Simulation summary

SnTiY2O7 [Imma, orthorhombic], conduction electrons / HSE06 + spin-orbit coupling / Seebeck coefficient at 900 K and a carrier concentration of 1e+18 cm⁻³: -758 μV K⁻¹ / Seebeck coefficient at 900 K and a carrier concentration of 1e+19 cm⁻³: -560 μV K⁻¹ / Seebeck coefficient at 900 K and a carrier concentration of 1e+20 cm⁻³: -365 μV K⁻¹ / Seebeck coefficient at 900 K and a carrier concentration of 1e+21 cm⁻³: -188 μV K⁻¹
V8N [P42/mnm], (111) surface / r²SCAN / surface energy per unit area: 3.0 J m-2
monticellite (MgCaSiO4) / r2SCAN, at 300 K with vibrations / phonon-corrected volume V at 300 K from the r2SCAN meta-GGA: 12.31 Å³/atom; vs experimental value: volume 12.20 Å³/atom (diffraction)
Zn2AgSc3 [P4/mmm, tetragonal] / r²SCAN / ρλ along the worst axis: 14.3 ×10⁻¹⁶ Ω m²
Cu2AgGeSe4 [I-42m, tetragonal] / r²SCAN / ρλ along the worst axis: 25.2 ×10⁻¹⁶ Ω m²
Pd2CuKF8 [P-1, triclinic] / r²SCAN / electron DOS effective mass: 9.1 m0 / effective DOS Nc (T = 300 K): 6.9e+20 cm⁻³ / energy offset of the next same-spin conduction band: 0.52 eV / hole eff. mass: 3.7 m0 / mdh*: 8.3 m0 / hole effective density of states (Nv) at 300 K: 6e+20 cm⁻³
Al2Ba4NaB8O18Cl3 [P4_2nm, tetragonal] / r²SCAN / calculated minimum direct band gap: 5.29 eV
GaIn3As4 [I4/mmm, tetragonal], -1.6% biaxial strain in the (001) plane / r²SCAN / electronic density of states near the Fermi level (within about 0.2 eV): 0.530 states/eV per atom / total energy per atom referenced to zero strain: 6.611 meV per atom / average in-plane stress (tensile positive): -2.908 GPa